According to r²SCAN+rVV10 shifted to the HSE06 gap, C7H9FN2O2 (P-1) has a 589 nm refractive index along an indicatrix axis inclined at 43° to a of 1.49, a 589 nm refractive index along an indicatrix axis inclined at 47° to a of 1.75 and a refractive index at 589 nm for light polarized at 27° to b of 1.89. At the DFT (r2SCAN) level, V₈Fe (I4/mmm) shows a worst-axis ρ0λ of 9.86 ×10⁻¹⁶ Ω m² and a transport spin polarization of 24 %. According to r²SCAN+U+rVV10, RbCdFe₂Cl₈ (C2/m) has a Rb 4p orbital occupancy per atom of 6.0, an occupied Rb 4p band centre relative to EF of -10.05 eV, a Cd 4d orbital occupancy per atom of 10, an occupied Cd 4d band centre relative to EF of -8.19 eV, a Fe 3d orbital occupancy per atom of 6.0 and an occupied Fe 3d band centre relative to EF of -5.55 eV. At the DFT (r2SCAN) level, KSb4F13 (I-4) shows a cv at 298 K of 0.507 J g⁻¹ K⁻¹. At the DFT (r2SCAN) level, the 119Sn Mössbauer spectrum of LaAg4Sn (F-43m) shows a δIS (Sn, rel. to CaSnO₃ or SnO₂) of 2.39 mm/s and a Mössbauer quadrupole splitting of tin of 0.00 mm/s. According to DFT (r2SCAN), indium tellurate (In₂TeO₆) (P321) has a bulk modulus divided by modulus of rigidity of 2.43, a longitudinal sound velocity of 6.16 km/s, a shear wave velocity of 3.18 km/s, a Debye-averaged speed of sound of 3.56 km/s, a T_Debye of 458 K and a minimum lattice thermal conductivity of 1.3 W/mK. According to hybrid DFT (HSE06), AgAlO2 (P63/mmc) has an optical permittivity ε_opt of 4.89, an optical refractive index of 2.21, an optical birefringence of 0.091, a reflectivity below the band gap of 0.142 and an electronic polarizability of 5.93 Å³ per formula unit. At the hybrid DFT (HSE06) level, SrNiCuZn (R3m) shows a density of states within about 0.2 eV of the Fermi energy of 0.366 states/eV per atom and a ⟨vF⟩ of 6.348 10⁵ m/s. According to DFT (r2SCAN), Ca₅Sn₃F (I4/mcm) has a volume per atom of 27.7 Å³ per atom. At the r²SCAN+rVV10 with HSE06 band edges level, Ba(Te) in BaTeS₃ (Pnma) (remark: further charges may be stable) shows a transition level ε(2+/4+) measured from the VBM of 0.20 eV, a transition level ε(2+/4+) measured down from the CBM of 2.48 eV, a transition level ε(0/2+) measured from the VBM of 1.07 eV, a transition level ε(0/2+) measured down from the CBM of 1.61 eV, a transition level ε(2-/0) measured from the VBM of 1.40 eV and a transition level ε(2-/0) measured down from the CBM of 1.28 eV. At the DFT (r2SCAN) level, the (001) surface plane of BaRu₂P₂ (I4/mmm) (terminated by half a plane of Ba over P) shows a work function Φ of 1.50 eV. At the r²SCAN+U level, ErCu3Fe4O12 (Im-3) shows a volume per atom of 9.9 Å³ per atom. In the lab, it shows a volume of 9.77 Å³/atom (300 K, diffraction). At the r²SCAN+U level, V3W(PO4)6 (P1) shows a total magnetic moment per atom of 0.09 μ_B/atom. According to dielectric-dependent PBE0, the GaAs–amorphous Si₀.₆Zr₀.₄O₂ interface (remark: a learned potential made the glass; this method failed its lab check) has a calculated insulator band gap of 7.751 eV. At the DFT-PBEsol level, Ba₂LuAgO₄ (P4/mmm) (on the lattice of Ba2ScAgO4) shows a lowest ω_opt(Γ) (< 0 if imaginary) of -68.43 cm^-1. At the TM level, TaPt8 (I4/mmm) shows a calculated Eg of 0.00 eV.